First-principles data

Formula	Space group	Case	Theory	Result	observed
CsKNaP	P-3m1	-	SevenNet-l3i5 (machine-learned potential)	Hill shear modulus 9.92 GPa; Young's modulus E in the Hill approximation 24.94 GPa; stiffness matrix element C11 29.52 GPa; stiffness matrix element C12 11.19 GPa; stiffness matrix element C13 9.58 GPa; stiffness matrix element C33 33.95 GPa	-
Na6InSn2	R-3m	-	DFT-r2SCAN	indium electric field gradient (V_zz) -15.0 ×10²¹ V/m²; asymmetry parameter η of the In EFG tensor 0.00; size of the In NMR quadrupolar coupling C_Q 280 MHz; highest NQR transition frequency for In 46.7 MHz; tin electric field gradient (V_zz) 13.9 ×10²¹ V/m²; asymmetry parameter η of the Sn EFG tensor 0.00	-
AuSn(10-10)/hexagonal MoS2(0001) interface	-	-	r2SCAN+rVV10	shortest film–substrate distance 2.82 Å; interface dipole -0.368 eV	-
RuAgZn	P4/nmm	-	DFT-r2SCAN	average Bader volume of Ru 14.8 Å^3; average Bader volume of Ag 17.1 Å^3; average Bader volume of Zn 12.4 Å^3	-
SrCa2Br6	C2/m	-	r2SCAN+rVV10 shifted to the HSE06 gap	static refractive index n(0) 1.76; high-frequency relative permittivity 3.10; index of refraction n for 589 nm light 1.79; birefringence in the long-wavelength limit 0.031; double refraction for 589 nm light 0.033; V_d 34	-
CoSi2(110)/cubic CdSe(110) interface	-	-	r2SCAN+rVV10	shortest film–substrate distance 2.39 Å; interface dipole 0.421 eV	-
niobium disulfide	P-6m2	at the lattice parameters of NbSe2	rev-vdW-DF2	electronic density of states near the Fermi level (within about 0.4 eV) 0.759 states/eV per atom	-
diiron nitride	P-1	-	DFT-r2SCAN	normalized volume derivative of the magnetic moment, (V/M)(dM/dV) 0.75; bulk modulus 169 GPa	Fe2N (ζ, Pbcn): bulk modulus = 162 GPa
Sn2IF3	C2221	-	DFT-r2SCAN	frequency of the most intense IR-active phonon 284 cm⁻¹; intensity of the strongest IR band 688 km/mol; total IR intensity 2651 km/mol; max. polar LO freq. 441 cm⁻¹	-
In4As3Te	I-42m	-	r2SCAN+rVV10	ρ × λ (worst axis) 31.4 ×10⁻¹⁶ Ω m²	-
LuHI2	P63/mmc	-	DFT-HSE06	calculated minimum direct energy gap 4.02 eV; bandgap calculated with spin–orbit coupling (SOC) 3.49 eV; calculated minimum direct band gap with spin-orbit coupling 3.83 eV	-
K3Al2As3	P21/m	-	r2SCAN+rVV10	Pugh's ratio B/G 2.39; longitudinal sound velocity 3.45 km/s; transverse sound velocity 1.78 km/s; Debye velocity 2.00 km/s; Debye temperature 198 K; glass limit of κ_lat 0.43 W/(m K)	-
(C2H10N2)Br2	C2/m	-	r2SCAN+D4	mean atomic volume 11 Å³ per atom	volume = 10.63 Å³/atom (100 K, diffraction)
HfMo5Ga2	P-4m2	-	DFT-HSE06	mean atomic volume 16 Å³ per atom	-
Ti3Mn	Cmcm	-	DFT-r2SCAN	lightness in the CIE L*a*b* color space 74; a* 2; CIELAB yellow-blue coordinate b* 2; chroma C* 3	-
Hf11Au6N6	Pmmn	-	DFT-r2SCAN	E_f -1.3 eV atom⁻¹	-